Computed values

| formula | space group | functional | volume [Å³ per atom] | measured |
|---|---|---|---|---|
| As1 Ga1 Y2 | Cmcm | DFT (PBEsol) | 24 | - |
| Al1 Sb3 Ti2 | P-4m2 | r2SCAN meta-GGA | 20 | - |
| Na1 Ni1 O4 P1 | Fdd2 | HSE06 hybrid DFT | 11 | - |
| Al1 Sn1 Ta2 V2 | C2/m | r2SCAN meta-GGA | 16 | - |
| In1 Sc1 Sn1 | P2_1/c | r2SCAN meta-GGA | 24 | - |
| Co2 Fe1 Pd3 | Cmmm | r2SCAN meta-GGA | 13 | - |
| B3 Eu1 Ni1 O7 | Cmme | r2SCAN+U | 9 | - |
| Y2Si2O7 | P21/m | r2SCAN meta-GGA | 13 | volume = 12.79 Å³/atom (diffraction) |
| HfZrSi | Ima2 | PET-MAD-S 1.6 (machine-learned potential) | 19 | - |
| Ag32Sn7WSe32 | Cm | r2SCAN+rVV10 | 24 | - |
| Fe4 O24 P7 | P-1 | r2SCAN+U | 13 | - |
| C1 Ti3 Zn1 | C2/m | r2SCAN meta-GGA | 14 | - |
| Cu6 In2 Lu3 O12 Sc1 | P-31m | r2SCAN+U | 14 | - |
| Cu1 Ir1 Ni1 S4 | Imma | r2SCAN meta-GGA | 16 | - |
| Na3Sr(BO3)2 | P-3m1 | r2SCAN meta-GGA | 14 | - |
| Sc1 Zn4 | I4/mmm | r2SCAN meta-GGA | 16 | - |